Calculated properties

Crystal & Space group & System & experiment & Method & Remark & Result \\
\hline
Re6Se7I4 & R3c & Va_{I}, site 6a at 0 0 0.14 & - & DD-RSH-CAM & - & (1+/0) defect level above the top of the valence band 0.67 eV; (1+/0) defect level below the bottom of the conduction band 2.21 eV; (0/1−) defect level above the top of the valence band 1.46 eV; (0/1−) defect level below the bottom of the conduction band 1.42 eV \\
SnMnTeO6 & P-31c & - & - & r²SCAN+U & - & NN Te–O separation 1.94 Å; NN Sn–O separation 2.07 Å; NN Mn–O separation 2.25 Å \\
GdTiGe & I4/mmm & - & - & r2SCAN meta-GGA & - & imaginary part of the interband dielectric function at 0.5 eV 21; imaginary part of the interband dielectric function at 0.75 eV 20; imaginary part of the interband dielectric function at 1 eV 20; imaginary part of the interband dielectric function at 1.25 eV 16; imaginary part of the interband dielectric function at 1.5 eV 18; imaginary part of the interband dielectric function at 2 eV 17 \\
La-Ag-In-Al compound La2Ag4InAl3 & P-4m2 & - & - & r2SCAN meta-GGA & - & electron occupation of the 5s subshell per indium atom 1.2; EF-referenced center of mass of the occupied In 5s partial DOS -5.77 eV; electron occupation of the 5p subshell per indium atom 2.3; EF-referenced center of mass of the occupied In 5p partial DOS -2.61 eV; electron occupation of the 3p subshell per aluminum atom 2.4; EF-referenced center of mass of the occupied Al 3p partial DOS -2.25 eV \\
Pt2SnS3Se3 & P3m1 & -0.8% biaxial strain in the (0001) plane & - & PET-OMat-S+D3(BJ) (machine-learned potential) & doubtful: it relaxed to a cell whose proportions differ from the given one's by over 8% & energy difference ΔE with respect to the unstrained lattice 1.422 meV per atom; average in-plane stress (σxx + σyy)/2 (tensile > 0) -1.414 GPa \\
Y-Sc-Mg-In compound YScMgIn & F-43m & - & - & r2SCAN meta-GGA & - & Y 4d partial density of states at the Fermi level per eV per Y atom 0.98; Sc 3d partial density of states at the Fermi level per eV per Sc atom 1.24; In 5s partial density of states at the Fermi level per eV per In atom 0.004; In 5p partial density of states at the Fermi level per eV per In atom 0.077 \\
CuGePS & R3m & +2.25% shear strain between [1-100] and [11-20] & - & HSE06 hybrid DFT & - & lowest Γ-point phonon frequency excluding acoustic modes (imaginary reported as negative) 76.41 cm-1 \\
Zn2GeSiN4 & I-4 & - & - & DFT-LDA & - & calculated maximum gap around the Fermi energy 2.661 eV; calculated gap between the highest occupied and lowest unoccupied levels 2.661 eV \\
Sc-Zn-Al compound Sc4Zn2Al5 & P2/m & - & - & r2SCAN meta-GGA & - & average Sc Bader charge 1.38 e; average Zn Bader charge -1.18 e; average Al Bader charge -0.63 e \\
Sc-Cu-Au-Ga compound Sc4Cu2AuGa & R-3m & - & - & r2SCAN meta-GGA & - & bulk modulus B 99 GPa \\
SrTa2V2O11 & Cm & - & - & r2SCAN meta-GGA & - & calculated Eg of the non-polar reference phase 3.09 eV \\
Na2SO3 & P-3 & at 300 K & - & r2SCAN meta-GGA & - & percentage ratio of third-order to harmonic forces under classical thermal sampling 17 \\
lithium tantalum chloride (LiTaCl6) & P-31m & - & - & r²SCAN+rVV10 & - & Ta quadrupolar coupling magnitude 249 MHz; frequency of the uppermost Ta NQR line 53.4 MHz; Cl-site Vzz 7.79 ×10²¹ V/m²; Cl quadrupolar asymmetry parameter ηQ 0.51; Cl quadrupolar coupling magnitude 15.4 MHz; frequency of the uppermost Cl NQR line 8.03 MHz \\
triclinic W2La2O9 & - & Zr_{La}, site 2i at 0.34 0.85 0.74, in the growth that favours it most & - & r²SCAN with HSE06 band edges & further charges may be stable & formation energy with the Fermi level at midgap 0.16 eV \\
CaCdSnF6 & P312 & - & - & HSE06 hybrid DFT & - & calculated smallest direct band-gap energy Eg,dir 4.54 eV; calculated band gap with SOC 4.37 eV; calculated lowest direct bandgap including spin-orbit interaction 4.52 eV \\
junction between Mg0.3125Zn0.6875O and ZnO on a (10−10) Mg0.3125Zn0.6875O substrate & - & - & - & HSE06 + spin-orbit coupling & - & conduction band offset Ec(ZnO) − Ec(Mg0.3125Zn0.6875O) -0.392 eV; calculated band gap Eg of Mg0.3125Zn0.6875O 3.127 eV; calculated band gap Eg of ZnO 2.473 eV \\
platinum gallium antimonide (Pt2GaSb) & P-6m2 & - & - & r2SCAN meta-GGA & - & reflectance at a wavelength of 450 nm 57 %; reflectance at a wavelength of 550 nm 55 %; reflectance at a wavelength of 633 nm 57 %; reflectance at a wavelength of 650 nm 56 % \\
Ti-Pt compound Ti5Pt3 & P63/mcm & - & - & r2SCAN meta-GGA & - & electron occupation of the 3d subshell per titanium atom 2.9; EF-referenced center of mass of the occupied Ti 3d partial DOS -1.84 eV; electron occupation of the 5d subshell per platinum atom 8.8; EF-referenced center of mass of the occupied Pt 5d partial DOS -4.31 eV \\
wurtzite BeTe & - & - & BeTe (F-43m): smallest direct gap = 4.2 eV & r²SCAN+rVV10 & - & calculated smallest direct band-gap energy Eg,dir 3.20 eV \\
Pt-Pd-Ag-Ga compound PtPdAgGa & P4mm & Pt_{Pd} (q = 0), 32-atom cell, from the pure elements & - & DFT (PBEsol) & - & formation energy E_f 0.10 eV \\
bismuth copper hafnium nitride (BiCuHf2N4) & Cmcm & - & - & HISS & - & calculated band gap 1.06 eV \\
Ca5Sb3F & I4/mcm & - & - & r²SCAN+rVV10 & - & hole effective mass in the ab plane 0.26 m₀; hole effective mass along [001] 1.3 m₀ \\
Ga4Br3Cl & Cm & - & - & HSE06+D3(BJ) & - & average volume per atom 27.8 Å³/atom \\
chalcopyrite MgSiP2 & - & -1% uniaxial strain along [110] & unstrained MgSiP2 (I-42d): electronic permittivity = 7.423 (single crystal, in the basal plane, ellipsometry) & r2SCAN meta-GGA & - & lowest Γ-point phonon frequency excluding acoustic modes (imaginary reported as negative) 130.8 cm-1; mean electronic dielectric constant ε∞ 7.708; n∞ (orientational average) 2.776 \\
thallium molybdenum bromide (TlMoBr6) & P-1 & - & - & r²SCAN+U+rVV10 & - & electron effective mass along a direction 28° from [1−10] 0.77 m₀; electron effective mass along a direction 18° from [110] 1.2 m₀; electron effective mass along a direction 5° from [10−1] 1.2 m₀ \\
CePd6Cd & P4/mmm & - & - & r2SCAN meta-GGA & - & CIE L* 77; color coordinate a* 1; b* (CIELAB color) -5; chroma C* 5 \\
Mg-Ta-Rh compound MgTaRh2 & Fm-3m & - & - & CHGNet 0.3.0 (machine-learned potential) & without LO-TO splitting & ω_max(Γ) 209 cm-1 \\
ZrNF & R-3m & - & - & r2SCAN meta-GGA & - & dE_g/dP 3.8 meV/GPa; calculated band-gap deformation potential dE_g/d ln V -0.70 eV; calculated V(∂Eg^dir/∂V) -0.70 eV; B 182 GPa \\
Ni4Cu9Al11 & Cmmm & - & - & r2SCAN meta-GGA & - & average volume per atom 12.7 Å³/atom \\
yttrium silver magnesium telluride (YAgMgTe3) & P21/m & holes & - & HSE06 + spin-orbit coupling & - & S (300 K, doping 1e+18 cm⁻³) 400 uV/K; S (300 K, doping 1e+19 cm⁻³) 213 uV/K; S (300 K, doping 1e+20 cm⁻³) 93 uV/K; S (300 K, doping 1e+21 cm⁻³) 41 uV/K \\
La-Nb-Co compound LaNb2Co9 & R-3m & - & - & r2SCAN meta-GGA & - & plasma energy 2.47 eV; Fermi velocity vF (rms) 1.60 ×10⁵ m/s; figure of merit ρ0λ 15.2 ×10⁻¹⁶ Ω m²; lowest plasma frequency ωp 2.34 eV; maximum plasma frequency 2.54 eV; product of resistivity and electron mean free path along the most favourable axis 14.4 ×10⁻¹⁶ Ω m² \\
Y4B3C4 & P-1 & - & - & r2SCAN meta-GGA & - & modulus of elasticity in shear 51.6 GPa; elastic modulus (E) 133 GPa; ν 0.29; calculated density 4.73 g cm⁻³; B 101 GPa; universal anisotropy index (5G_V/GR + KV/KR − 6) 4.6 \\